Computed values

r2SCAN+rVV10 run on orthorhombic GaB2As2Sb in Imm2, #44 finished: volume = 17.7 A^3/atom
MACE-MPA-0 (machine-learned potential) run on orthorhombic Tl3NbO4 in Imm2, #44, at 2 GPa finished: volume = 22.1 A^3/atom
r2SCAN+D3(BJ) run on epsilon-Ti2N in P42/mnm finished: volume = 12.1 A^3/atom [experimental value: volume 12.37 Å³/atom (diffraction)]
r²SCAN run on V5Cr2B12 in Immm finished: volume = 7.9 A^3/atom
TPSS run on tetragonal Ba2CuInO3S in P4/nmm, #129 (remark: doubtful: the cell isn't fully relaxed) finished: volume = 17.8 A^3/atom
AM05 run on monoclinic InGaAlP3 in Cm, #8 finished: volume = 21.9 A^3/atom
r²SCAN run on tetragonal CaPd8Pt4 in I4/mmm, #139 finished: volume = 16.6 A^3/atom
r²SCAN run on monoclinic CuAs2 in P21/c, #14 finished: volume = 19.4 A^3/atom
r²SCAN run on rhombohedral Na4Ce3YS8 in R-3m, #166 finished: volume = 24.4 A^3/atom
r²SCAN run on monoclinic Ag6AtCl5 in C2/m, #12 finished: volume = 23.0 A^3/atom
r2SCAN-L run on tetragonal WBO4 in I-4, #82 finished: volume = 15.6 A^3/atom
vdW-DF-C09 run on cubic Cs2NaRhCl6 in Fm-3m, #225 finished: volume = 26.0 A^3/atom
r²SCAN run on orthorhombic BaCuO2Cl in Cmcm, #63 finished: volume = 20.6 A^3/atom
r²SCAN run on ZrCuSn in Pnma finished: volume = 18.6 A^3/atom
PBE+D3 run on half-Heusler niobium iron antimonide finished: volume = 17.1 A^3/atom
r²SCAN run on orthorhombic MgHf5Rh6 in Immm, #71 finished: volume = 16.9 A^3/atom
r²SCAN run on zeta-MnZn13 finished: volume = 14.7 A^3/atom
HSE06 run on ScZr4Mg in Cmmm finished: volume = 23.7 A^3/atom
rVV10 run on monoclinic C6Cl4Te6Ru2 in C2/m, #12, at 2 GPa finished: volume = 26.9 A^3/atom
GFN1-xTB (tight binding) run on trigonal Ga6As5Sb in P3m1, #156 finished: volume = 24.9 A^3/atom
AM05 run on InLiO2 in P63/mmc finished: volume = 13.9 A^3/atom
PET-OMat-S (machine-learned potential) run on hexagonal Pt5In in P-62m, #189, -0.8% biaxial strain in the (0001) plane finished: volume = 16.3 A^3/atom
HSE06+D3 run on rhombohedral molybdenum diselenide in R3m, #160 finished: volume = 18.8 A^3/atom
r²SCAN run on rhombohedral MnAgAu4Al2 in R-3m, #166 finished: volume = 16.4 A^3/atom